Simulation summary

Experimentally, MgTe (P63mc) has a formation enthalpy of -209.3 kJ/mol, or -1.085 eV/atom (wurtzite, 298 K). r2SCAN+D4 gives wurtzite MgTe a formation energy of -1.06 eV per atom.
r2SCAN gives rhombohedral Ti₃V₃Au₂ in R32 a sizes of spin moments (with spin-orbit coupling, V) of 1.47 μB.
r2SCAN predicts that Ba2TcO4 in I4/mmm has a formation energy of -2.57 eV per atom.
r2SCAN+rVV10 gives a (0001) slab of hexagonal Co₃InSn₂ in P6/mmm a work function of 4.61 eV.
r2SCAN+rVV10 with HSE06 band edges predicts that the S self-interstitial (Sᵢ) in orthorhombic Rb₂Pt₃S₄ in Fmmm (in the growth that favours it most) (remark: further charges may be stable) has a formation energy with Fermi level in mid gap of 1.79 eV.
r2SCAN predicts that hexagonal YbGaAl in P6₃/mmc has a unscreened plasma energy of free electrons of 3.89 eV, a least unscreened plasma energy over polarisations of 3.57 eV, a lowest plasmon of 14.09 eV, a sunlight absorbed by an opaque piece of 39 %, a daylight through a 10 nm film of 24 % and a width of hyperbolic range of 0.00 eV.
As measured, CaMgSi (Pnma) has a = 7.475, b = 4.427, c = 8.315 Å (296 K, diffraction, on the paper's own axes). MS2 predicts that orthorhombic CaMgSi in Pnma has a lattice constant a of 7.436 Å, a lattice constant b of 4.405 Å and a lattice constant c of 8.272 Å.
r2SCAN predicts that tetragonal Zr₂Ir₄GaSi₃ in P-4m2 has an interband ε2 (0.5 eV) of 47, an interband ε2 (0.75 eV) of 33, an interband ε2 (1 eV) of 19, an interband ε2 (1.25 eV) of 19, an interband ε2 (1.5 eV) of 21 and an interband ε2 (2 eV) of 16.
r2SCAN predicts that Y5GeAs4 in I4/m has a states at the Fermi level of 0.36 per eV per atom.
HSE06 gives C-type FeP₃O₉ a theoretical least direct gap of 4.27 eV.
r2SCAN gives monoclinic GaAl₂AsSb₂ in Cm a volume of 27.0 Å³ per atom.
PBEsol gives orthorhombic RuPt₃ in Pmmm a density of states within about 0.2 eV of the Fermi level of 1.304 states/eV per atom, a shear modulus (Hill average) of 126.0 GPa, a Young's modulus (Hill average) of 332.1 GPa, a Poisson's ratio (Hill average) of 0.318, a longitudinal speed of sound in a polycrystal of 4.916 km/s and a transverse speed of sound in a polycrystal of 2.538 km/s.
HSE06 + SOC predicts that holes in CsNbF6 in R-3 (remark: The holes are so heavy that they may hop rather than move in bands, which the calculation assumes) has a Seebeck coefficient at 900 K (doping 1e+18 per cm³) of 936 μV/K, a Seebeck coefficient at 900 K (doping 1e+19 per cm³) of 738 μV/K, a Seebeck coefficient at 900 K (doping 1e+20 per cm³) of 540 μV/K and a Seebeck coefficient at 900 K (doping 1e+21 per cm³) of 341 μV/K.
r2SCAN gives As5AlN3P3 in P3m1 a volume of 20.5 Å³ per atom.
r2SCAN gives tetragonal Eu₂NiH₆ in I4/mmm a states at the Fermi level of 0.56 per eV per atom.
r2SCAN+rVV10 gives a (10-11) slab of trigonal BaCa₂Cl₆ in P-31m a surface semilocal electron affinity of 1.71 eV and a surface semilocal ionisation energy of 7.96 eV.